Simulation summary

* C15 YCo₂, (311) facet: r²SCAN vacuum work function 3.32 eV
* Sr4SeS3 (space group C2/m): r2SCAN+rVV10 and r2SCAN hole polaron coupling constant (Froehlich alpha) 2.27, polaronic binding energy of a hole 78 meV, polaron effective mass mp* (holes) 1.2 m_0, mean longitudinal optical phonon energy 33 meV
* Ca₃B₂N₄ (space group Pnnm, orthorhombic), point defect Pm_Ca, Wyckoff position 2a (0, 0, 0): r2SCAN with HSE06 band edges (remark: further charges may be stable) non-4f unpaired-electron count for net charge +1 0.00, non-4f unpaired-electron count for net charge 0 1
* CsCu2Cl2I (space group P21/m): GGA-PBEsol (remark: doubtful) mh* (harmonic average over directions) 2.418 m_0
* amorphous silicon-nitrogen (42.9 at.% Si and 57.1 at.% N), point defect Zr_Si, EF pinned at the VBM, reservoirs: ω-Zr and elemental Si, site-averaged: r²SCAN (remark: the same calculation in HSE06 failed its lab check in oxides; a learned potential made the glass) formation energy in charge state +1 0.45 eV, formation energy in charge state 0 0.31 eV, formation energy in charge state -1 2.89 eV
* Ba₃In₂WO₉ (space group P3̄m1, trigonal): r²SCAN average volume per atom 14.5 Å3/atom
* Ti₂AgZnGa₂ (space group P6̄m2, hexagonal), at a pressure of 12 GPa: GGA-PBEsol minimum optical phonon frequency ω_min at the Γ point (imaginary modes negative) 64.62 cm^-1
* KCeUS₄ (space group Imma, orthorhombic): r2SCAN+rVV10 average volume per atom 30.9 Å3/atom
* Y₃RhIn₂Al₃ (space group P6̄2m, hexagonal): r²SCAN per-atom electron population of the occupied In(5p) states 2.4, In 5p-band center vs. EF (occupied states) -2.05 eV, per-atom electron population of the occupied Al(3p) states 2.2, Al 3p-band center vs. EF (occupied states) -2.81 eV
* KGd(SeO₄)₂ (space group P3̄m1, trigonal): HSE computed bandgap 5.90 eV
* Ni₂CuAuN (space group P4/mmm, tetragonal): r²SCAN plasma frequency 3.62 eV, √⟨v_F²⟩ 3.28 ×10⁵ m/s, λ × ρ0 14.0 ×10⁻¹⁶ Ω m², smallest principal plasma frequency 2.48 eV, max. plasma freq. 4.07 eV, figure of merit ρλ along the optimal transport axis 11.5 ×10⁻¹⁶ Ω m²
* Cu₈Ag (space group Immm, orthorhombic): r²SCAN unscreened intraband plasma energy 8.61 eV, minimum Drude plasma frequency over polarization directions 8.29 eV, plasmonic FOM (−Re ε/Im ε) at 633 nm 1.4, solar absorptance of an opaque sample 19 %, daylight transmittance of a 10 nm film 41 %, hyperbolic bandwidth 0.00 eV
* YAgAu₂Ga₂ (space group P3̄m1, trigonal): r²SCAN DOS at the Fermi level (SOC included) 0.43 per eV per atom
* La2AgAs (space group Cmcm): r2SCAN+rVV10 per-atom electron population of the occupied La(5d) states 2.1, La 5d-band center vs. EF (occupied states) -2.02 eV, per-atom electron population of the occupied La(4f) states 0.1, La 4f-band center vs. EF (occupied states) -2.05 eV, per-atom electron population of the occupied Ag(4d) states 9.8, Ag 4d-band center vs. EF (occupied states) -4.94 eV
* ordered In₀.₅Ga₁.₅O₃ (space group Cm, monoclinic): r²SCAN static k value 13.9
* LaScAg2Sn2 (space group P3m1): r²SCAN imaginary dielectric function ε2 (interband only) at 0.5 eV 16, imaginary dielectric function ε2 (interband only) at 0.75 eV 18, imaginary dielectric function ε2 (interband only) at 1 eV 19, imaginary dielectric function ε2 (interband only) at 1.25 eV 31, imaginary dielectric function ε2 (interband only) at 1.5 eV 29, imaginary dielectric function ε2 (interband only) at 2 eV 20
* MgFeRhO₄ (space group P4₁22, tetragonal), at T = 300 K: r2SCAN+U size of cubic forces relative to harmonic forces in per cent for classical thermal motion 16, four-phonon percentage of the total scattering rate of heat-carrying phonons 3, percentage of lattice thermal conductivity from wave-like tunnelling 2
* Sc₃Cu₂Zn (space group P4/mmm, tetragonal): GGA-PBEsol minimum optical phonon frequency ω_min at the Γ point (imaginary modes negative) 104.0 cm^-1
* KNiSnS₃ (space group P2₁/m, monoclinic): r²SCAN abs(m_spin) on Ni (SOC) 0.77 μB
* Nb₃Mn₇FeIn (space group P3m1, trigonal): r²SCAN per-atom electron population of the occupied In(5s) states 1.2, In 5s-band center vs. EF (occupied states) -6.73 eV, per-atom electron population of the occupied In(5p) states 2.7, In 5p-band center vs. EF (occupied states) -3.32 eV
* ordered PtSi₀.₅Ge₁.₅ (space group P3m1, trigonal): HSE03 minimum optical phonon frequency ω_min at the Γ point (imaginary modes negative) 15.05 cm^-1
* ScNiGaN (space group P4/nmm, tetragonal): r²SCAN product of resistivity and electron mean free path along the least favourable axis 21.3 ×10⁻¹⁶ Ω m²
* Y₂ZnAl₂ (space group Immm, orthorhombic): r²SCAN Re εr at 633 nm wavelength -4.0, imaginary part of the dielectric constant at a wavelength of 633 nm 18
* CoBO3 (space group P-1): r2SCAN+U B/G 2.37, longitudinal acoustic velocity 5.72 km/s, transverse speed of sound 2.97 km/s, mean acoustic wave velocity 3.33 km/s, θ_Debye 435 K, amorphous limit of the lattice thermal conductivity 1.3 W/(m·K)
* B20 RhSi (space group P213): r²SCAN incompressibility 246 GPa
* NbGe (space group P2₁2₁2₁, orthorhombic): r²SCAN average volume per atom 16.9 Å3/atom
* SiSe₂ (space group Ibam, orthorhombic): HSE computed smallest direct band-gap energy Eg,dir 3.05 eV, computed SOC-corrected band gap 2.92 eV; vs experiment: SiSe2 (phase not stated): band gap = 2.4 eV
* C₁₁H₁₇NO₃ (space group P1, triclinic), uniaxial strain ε = +0.75% along [001]: rVV10 average volume per atom 8.3 Å3/atom; vs experiment: unstrained C11H17NO3 (P1): volume = 8.79 Å³/atom (150 K, diffraction)
* Pb5S2Se2Te (space group R3m), -1% uniaxial strain along [0001]: GGA-PBEsol average volume per atom 28.1 Å3/atom
* Au₅In₂Ge₂ (space group C2/m, monoclinic): r²SCAN hyperbolic bandwidth 0.00 eV, average interband ε₂ between 800 and 2500 nm 59
* Sc6RuIn2 (space group P-62m): r²SCAN magnetic moment per atom 0.18 Bohr magnetons per atom
* Hg₂(H₂S)(SH) (space group P1, triclinic): r2SCAN+rVV10 DOS at the Fermi level (SOC included) 0.07 per eV per atom